crystal; symmetry; system; theory; remark; result; expt.
AuLaSrTeSe2; Cmcm; -; r2SCAN+rVV10 shifted to the HSE06 gap; -; "refractive index at long wavelengths 2.74; electronic permittivity 7.53; refractive index at 589 nm 3.13; birefringence at long wavelengths 0.044; birefringence at 589 nm 0.160; onset of direct absorption at 1 per μm 2.06 eV"; -
Ba2Se3O8; P-1; -; r2SCAN; "has imaginary modes; without LO-TO splitting"; top optical phonon 866 cm-1; -
minium (Pb3O4); -; -; r2SCANh; -; energy of formation -1.14 eV/atom; formation enthalpy = -718.6 kJ/mol (298 K, Kubaschewski thermochemical tables)
shandite Sn2Co3S2; -; -; r2SCAN; -; calculated band gap with spin-orbit coupling 0.00 eV; band gap = 0 eV (a metal, no gap)
NbLi3S2Se2; Cmm2; (100) biaxial strain, ε = +0.8%; HSE06; -; mean electron mass 1.69 m_e; -
Au5Ag4Pt2; C2/m; -; r2SCAN; -; "colour CIELAB (L*) 84; colour CIELAB (a*) 1; colour CIELAB (b*) 8; colour CIELAB (C*) 8"; -
Al5InAs5Sb; Cm; ε_[010] = +1.6%, uniaxial; r2SCAN; -; volume 25.0 Å³/atom; -
Mo3Ta5(110) slab; P4/mmm; 4.5 Å thick film; r2SCAN; -; work function 4.59 eV; -